Calculated properties

r2SCAN+D3(BJ) gives CCl2F2 in Fdd2 a lattice parameter b of 14.77 Å, a c lattice constant of 5.068 Å, a ρ$_{calc}$ of 2.133 g/cc and an average nearest-neighbour interatomic distance of 1.511 Å. In the lab, it shows a = 10.168, b = 14.964, c = 5.1 Å (1.5 K, powder neutron diffraction, on the paper's own axes).

DFT (r2SCAN) gives AgCuS2 in P21/c (remark: doubtful: two programs disagree under PBEsol) a lattice parameter b of 4.145 Å.